Simulation summary

[r²SCAN] barium ruthenium nitride (Ba₃RuN₃) [P6₃/m]: electrons outside the atoms per formula unit = 0.17
[r2SCAN+rVV10] rubidium gold chloride (RbAuCl₄) [C2/c]: formation energy = -1.18 eV/atom [experiment: formation enthalpy = -1.06 eV/atom (isoperibol solution calorimetry)]